First-principles data

With DFT-r2SCAN, we obtain for Sc2Cu2Si3 (scandium copper silicide) (Cmcm) (remark: metallic, and in good metals electrons carry most of the heat) a bulk modulus divided by modulus of rigidity of 1.48, a longitudinal acoustic velocity of 7.14 km/s, a shear wave velocity of 4.26 km/s, a Debye-averaged speed of sound of 4.71 km/s, a ΘD of 565 K and a lower limit of lattice thermal conductivity of 1.4 W/m·K.

Calculations on Pt4Si (platinum silicide) (I4/m) with DFT-r2SCAN yield a lowest q = 0 optical phonon frequency ν_opt (minus sign if imaginary) of -171.0 cm^-1.

With r2SCAN with spin–orbit coupling, we obtain for electrons as charge carriers in ScCuSrSe2S (Cmcm) (remark: The undoped crystal's own electrons and holes change the coefficient by 10 μV/K or more up to 10¹⁸ per cm³ at 900 K, and the second set's often at heavier doping and lower temperature too. Those values hang on the gap, and on giving electrons and holes the same relaxation time. r2SCAN usually makes a gap too narrow. HSE06 gives these bands a gap of 1.57 eV) a 300 K Seebeck coefficient when doped to 1e+18 carriers per cubic centimeter of -452 μV K⁻¹, a 300 K Seebeck coefficient when doped to 1e+19 carriers per cubic centimeter of -259 μV K⁻¹, a 300 K Seebeck coefficient when doped to 1e+20 carriers per cubic centimeter of -99 μV K⁻¹ and a 300 K Seebeck coefficient when doped to 1e+21 carriers per cubic centimeter of -33 μV K⁻¹.

With DFT (LDA), we obtain for ZrFeRhGa (F-43m) a lowest q = 0 optical phonon frequency ν_opt (minus sign if imaginary) of 196.3 cm^-1.

With r2SCAN+rVV10, we obtain for KHf2S4 (potassium hafnium sulfide) (P2/m) a density of states at the Fermi level of 0.31 per eV per atom.

With DFT-HSE06, we obtain for a vacancy of O next to a vacancy of Zr in HfZrO4 (Pc) (an ordered alloy) (remark: v_O–v_Zr(-6) may not be converged) a (4−/6−) level relative to the valence band maximum of 5.52 eV and a (4−/6−) level's depth below the conduction band minimum of 0.06 eV.

Calculations on BaCoCr2O8 (barium cobalt chromium oxide) (C2/m) with r2SCAN+U yield an effective valence band density of states (300 K) of 7.6e+19 per cm³, a separation of the two highest valence bands in the VBM spin channel of 0.22 eV and an energy offset to the valence-band maximum of the other spin channel of 0.65 eV.

With r2SCAN with HSE06 band edges, we obtain for antisite N on the W sublattice in wurtzite-derived WZn3N4 a number of unpaired electrons per defect of charge +3 of 0.00, a number of unpaired electrons per defect of charge +2 of 1 and a number of unpaired electrons per defect of charge -1 of 0.00.

With r2SCAN+rVV10, we obtain for non-crystalline 56.2ZrO2·39.6HfO2·4.2Lu2O3 (remark: a learned potential made the glass) a constant-volume specific heat (harmonic approximation, 100 K) of 0.140 kJ/(kg K), a constant-volume specific heat (harmonic approximation, 150 K) of 0.215 kJ/(kg K), a constant-volume specific heat (harmonic approximation, 200 K) of 0.273 kJ/(kg K), a constant-volume specific heat (harmonic approximation, 250 K) of 0.316 kJ/(kg K), a constant-volume specific heat (harmonic approximation, 300 K) of 0.347 kJ/(kg K) and a constant-volume specific heat (harmonic approximation, 400 K) of 0.386 kJ/(kg K).

Calculations on intermetallic LaPdSn (P-62m) with PBEsol with spin–orbit coupling yield a Drude plasma frequency of 2.1 eV, an rms Fermi velocity of 0.38 ×10⁶ m/s, a logarithmic moment ωln of the Eliashberg function of 11 meV, an Allen–Dynes root-mean-square phonon frequency ω2 of 12 meV, a λ⟨ω²⟩ of 23 meV² and a phonon energy at which the cumulative electron-phonon coupling λ(ω) reaches half its total of 11 meV.

With DFT-r2SCAN, we obtain for intermetallic Dy3Cu2Ga3 (Cmcm) a B0 of 84 GPa.

With DFT-r2SCAN, we obtain for intermetallic TaCoIrAl (F-43m) an avg. spin mag. moment per Co (own + induced) of 2 μ_B.

Calculations on Y-site Zr in Y4Al2O9 (yttrium aluminum oxide) (P2_1/c) (lattice site 4e (0.28, 0.09, 0.81), growth environment where the defect forms most readily) with r2SCAN with HSE06 band edges yield a formation energy in the +1 charge state with the Fermi level at the valence band maximum of -4.03 eV and a formation energy in the -1 charge state with the Fermi level at the valence band maximum of 6.77 eV.

With r2SCAN+rVV10, we obtain for TbErCl6 (C2) an electron effective mass of 1.30 mₑ.

Calculations on Cd3SSeTe (Imm2) with DFT-r2SCAN yield a lattice parameter along the a axis of 4.397 Å, a cell length b of 4.398 Å, a c-axis length of 18.41 Å, a ρ_calc of 5.373 g/cm³, a mean nearest-neighbor separation of 2.647 Å and a shortest interatomic distance of 2.580 Å.

Calculations on Ti6CN2 (P42/mnm) with DFT-r2SCAN yield a plasma frequency ωp of 3.31 eV, a r.m.s. Fermi speed of 3.30 ×10⁵ m/s, an interconnect figure of merit ρλ of 15.4 ×10⁻¹⁶ Ω m², a ħω_p,min of 2.99 eV, a ħω_p (max) of 3.87 eV and a figure of merit ρλ along the optimal transport axis of 11.2 ×10⁻¹⁶ Ω m².

With DFT-r2SCAN, we obtain for Li4EuN2 (lithium europium nitride) (I4_1/amd) a wavelength of the reflectance dip of 550 nm and a reflectance R(λ_dip) of 17 %.

With DFT-r2SCAN, we obtain for an isolated Sr solute atom in B2 AlRh (remark: it replaces Al; with a chemical potential of -2.33 eV for the replaced atom) an E_sol relative to the pure solute element of 1.97 eV.

Calculations on Sb2S3O12 (R-3) with r2SCAN shifted to the HSE06 gap yield a refractive index n (λ → ∞) of 1.71, an electronic dielectric constant of 2.93, a refractive index at a wavelength of 589 nm of 1.74, a static electronic birefringence of 0.071, a birefringence (λ = 589 nm) of 0.078 and an Abbe number Vd of 37.

Calculations on intermetallic Sr2Au3Ga6 (10-10) (P-62m) (13.6 Å thin film) with HISS yield an E_vac − EF of 3.38 eV.

With DFT-r2SCAN, we obtain for intermetallic Sr2PtAgIn4 (Amm2) an electric field gradient (EFG) Vzz at silver nuclei of 4.02 ×10²¹ V/m² and an Ag-site field-gradient asymmetry parameter of 0.26.

With r2SCAN+rVV10, we obtain for Al(100) on a CdZnTe2(100) [zincblende (110)] substrate, fit 3 a shortest film–substrate distance of 2.67 Å and an interface dipole (ID) of -0.261 eV.

With SCAN+rVV10, we obtain for full-Heusler SnPd2Sc (+3% [001] uniaxial strain) a mean atomic volume of 17.2 A^3/atom. Experiment gives unstrained SnPd2Sc (Fm-3m) a volume of 17.19 Å³/atom (diffraction).

With r2SCAN with HSE06 band edges, we obtain for the Pd5In3/SiGe(100) metal-semiconductor junction (remark: this method failed its lab check) an n-type Schottky barrier of 0.72 eV and a p-type Schottky barrier of 0.32 eV.

Calculations on anorpiment (As2S3) (P-1) with PET-OMAD-S+D3(BJ) (machine-learned potential) yield a mean atomic volume of 21.3 A^3/atom. In the lab, it shows a volume of 24.42 Å³/atom (diffraction).

Calculations on CaCuGeO4·H2O (P2_1/c) with DFT-r2SCAN yield an electron effective mass for density of states calculations of 12 mₑ, a Nc at 300 K of 1.1e+21 per cm³, a spacing of the two lowest conduction bands in the spin channel of the CBM of 0.00 eV, a hole effective mass of 45 mₑ, a hole density-of-states effective mass of 15 mₑ and an effective valence band density of states (300 K) of 1.5e+21 per cm³.

Calculations on BaAs (P-62m) with PET-OMat-S (machine-learned potential) yield a modulus of rigidity (Hill average) of 15.57 GPa, a Young's modulus E in the Hill approximation of 39.98 GPa, an elastic constant C11 of 50.26 GPa, an elastic constant C12 of 24.34 GPa, an elastic constant C13 of 19.51 GPa and an elastic constant C33 of 50.58 GPa.

With DFT-r2SCAN, we obtain for intermetallic BaNiRhSn2 (I-4m2) a real part of the dielectric function at 633 nm of 0.30 and an imaginary relative permittivity (2nk) at 633 nm of 14.

Calculations on Ba7Ga4Sb9 (barium gallium antimonide) (Pmmn) with r2SCAN+rVV10 yield an average Bader charge of Ba of 1.32 e, an average Bader charge of Ga of 0.19 e and an average Bader charge of Sb of -1.11 e.

With DFT-HSE06, we obtain for Al3In3As4P2 (Cm) (at p = 1.5 GPa) a computed min. direct gap of 1.782 eV.

With r2SCAN+rVV10, we obtain for Sr2Au4SnSb3 (strontium gold tin antimonide) (P-4m2) a wavelength of the reflectance dip of 690 nm and a reflectance R(λ_dip) of 45 %.

With DFT-r2SCAN, we obtain for U3PuN4 (uranium plutonium nitride) (Cmmm) a DOS at the Fermi level (SOC included) of 0.80 per eV per atom.